Calculated properties

- ZrSiS (R-3m): PBEsol with the coupling to phonons electronic specific heat coefficient γ 3.54 mJ/(mol K²)
- As2 Be2 O7 (Pm, monoclinic): r2SCAN+rVV10 crystal density 3.67 g cm⁻³, energy of cohesion 4.81 eV/atom
- Cu4 Pd1 Ti1 (F-43m, cubic): r2SCAN meta-GGA magnetic moment per atom 0.00 μB/atom
- Cl6 Li1 Tl2 W1 (Fm-3m, cubic): r2SCAN+rVV10 crystal density 5.63 g cm⁻³, energy relative to the most stable decomposition products 53 meV atom⁻¹, energy of cohesion 3.57 eV/atom
- Ag1 Cl6 Cs2 Hg1 (I4/mmm, tetragonal): r2SCAN+rVV10 crystal density 4.51 g cm⁻³, energy of cohesion 2.78 eV/atom
- InGaZnO4 (indium gallium zinc oxide) (R3m, rhombohedral), +2% (0001) biaxial strain, out-of-plane dimension fixed: DFT (PBEsol) calculated direct gap E_g,dir 1.032 eV; vs observed: unstrained InGaZnO4 (R-3m): band gap 3.27 eV (powder, optical gap)
- ZrPSe (P4/nmm): r2SCAN meta-GGA crystal density 5.47 g cm⁻³, energy relative to the most stable decomposition products 23 meV atom⁻¹, energy of cohesion 5.18 eV/atom, electronic density of states at the Fermi level N(E_F) 0.24 per eV per atom
- Pb1 Te2 Zn1 (P63mc, hexagonal), 2D form, thickness of 2 layers: r2SCAN+D3(BJ) (remark: doubtful) E_vac − E_CBM 4.02 eV